What is the electron affinity of tin? It is 107 kJ/mol. The element antimony has an electron affinity of 101 kJ/mol. Tables give the electron affinity of tellurium as 190 kJ/mol. Iodine's electron affinity is 295 kJ/mol.